1. Ra2HIO6 (Cm): r2SCAN r2SCAN gap without the coupling 2.93 eV
2. junction between β-Al0.25In0.5Ga1.25O3 and β-In0.5Ga1.5O3, coherently strained to (001)-oriented β-Al0.25In0.5Ga1.25O3: a dielectric-dependent hybrid + SOC (remark: this method failed a lab check: barrier for holes) hole barrier from the first layer into the second 0.0732 eV
3. Ti4SiN2 (Cmcm): r2SCAN width of hyperbolic range 0.00 eV, mean interband ε2 from 800 to 2500 nm 41
4. In4Pt2Zr5 (Pbam): r2SCAN shear modulus 47 GPa, Young's modulus 125 GPa
5. a-Zr0.7La0.3O1.85/InAlAs2 heterojunction: r2SCAN with hybrid band edges (remark: a learned potential made the glass; this method failed its lab check) electron barrier 1.54 eV, hole barrier 2.827 eV
6. TaCa2N3 (Cmce): HSE06 theoretical least direct gap 2.96 eV, theoretical band gap with spin-orbit coupling 2.96 eV, theoretical least direct gap with spin-orbit coupling 2.96 eV
7. Sn3AuIr4La2 (P-4m2): r2SCAN shear modulus 33.6 GPa, Young's modulus 93.2 GPa, Poisson ratio 0.39, density 12.3 g/cm³, hydrostatic bulk modulus 137 GPa, universal anisotropy index 0.10
8. Pt3BaGe2 (C2/m): r2SCAN field gradient Vzz (Ba) -11.3 ×10²¹ V/m², field gradient's asymmetry (Ba) 0.10, quadrupole coupling size (Ba) 64.6 MHz, highest NQR line (Ba) 32.4 MHz
9. CaPd2Sn3 (C2/m): r2SCAN states at Fermi level with spin-orbit coupling 0.32 per eV per atom
10. Fe2SiO4 (R-3): r2SCAN+U and HSE06 electronic permittivity 3.86, ionic permittivity 6.20, refractive index 1.97, birefringence 0.025, reflectance below the gap 0.106, electronic polarisability 8.18 Å³ per formula unit [experiment: Fe2SiO4 (Pnma): electronic permittivity 3.5 (along b, 295 K, oscillator fit to polarized infrared reflectance); Fe2SiO4 (fayalite, Pnma): refractive index 1.86 (at 589 nm, single value), size of the birefringence 0.051 (at 589 nm)]
11. CaNb2O6 (calcium metaniobate) (P-31m): r2SCAN bulk modulus 113 GPa
12. monolayer InSe on Sc(0001): r2SCAN+rVV10 with HSE06 band edges (remark: the sheet didn't stay whole; this method failed a lab check: a barrier's change between two contacts, against spectra) electron barrier 0.941 eV, hole barrier 1.47 eV
13. Cu2NiGe (I4/mmm): r2SCAN colour CIELAB (L*) 82, colour CIELAB (a*) 0.00, colour CIELAB (b*) 5, colour CIELAB (C*) 5
14. V5Ge (Cmmm): r2SCAN lowest optical phonon at the zone centre (negative if imaginary) 130.3 cm⁻¹
15. Pt2CaBa3O9 (C2/c): r2SCAN plasma frequency 0.70 eV, rms Fermi velocity 0.84 ×10⁵ m/s, resistivity times mean free path 93.3 ×10⁻¹⁶ Ω m², lowest plasma frequency 0.47 eV, highest plasma frequency 1.01 eV, resistivity times mean free path along best axis 49.4 ×10⁻¹⁶ Ω m²
16. Sr2Fe3O3Se2 (Pbam), at 300 K: r2SCAN frequency below which heat is carried (50%) 62 cm-1, frequency below which heat is carried (90%) 215 cm-1
17. SiSe2 (P-3m1), +0.75% biaxial strain in the (0001) plane: LDA (remark: doubtful: the gap is so narrow that the bands may be inverted) mean electron mass 0.28 electron masses
18. Pt2HfSr (P4/mmm): PBEsol lowest optical phonon at the zone centre (negative if imaginary) 74.54 cm⁻¹
19. ScCu3In2O6 (P-3m1): PET-MAD-S 1.6 (machine-learned potential) bulk modulus 139 GPa
20. NdOBr (neodymium oxide bromide) (P4/nmm): r2SCAN highest polar longitudinal frequency 558 cm-1
21. CdZnTe2 (Cm): HSE06 + SOC undoped Seebeck coefficient (best conducting, 900 K) -522 μV/K, undoped Seebeck coefficient (second, 900 K) -568 μV/K, undoped Seebeck coefficient (third, 900 K) -574 μV/K
22. MnZrSi (Pnma): r2SCAN rms displacement at 298 K (Zr, a) 0.058 Å, rms displacement at 298 K (Zr, b) 0.061 Å, rms displacement at 298 K (Zr, c) 0.060 Å, rms displacement at 298 K (Mn, a) 0.068 Å, rms displacement at 298 K (Mn, b) 0.069 Å, rms displacement at 298 K (Mn, c) 0.063 Å
23. ScRu6As4 (P-6m2): r2SCAN plasma frequency 2.81 eV, rms Fermi velocity 3.17 ×10⁵ m/s, resistivity times mean free path 21.6 ×10⁻¹⁶ Ω m², lowest plasma frequency 1.93 eV, highest plasma frequency 4.03 eV, resistivity times mean free path along best axis 10.8 ×10⁻¹⁶ Ω m²
24. C12H13ClN2O3 (P21): r2SCAN+rVV10 electron density of states mass 14 m_e, effective density of conduction states at 300 K 1.3e+21 per cm³, distance to the next conduction band 0.00 eV, hole mass 13 m_e, hole density of states mass 10 m_e, effective density of valence states at 300 K 8.2e+20 per cm³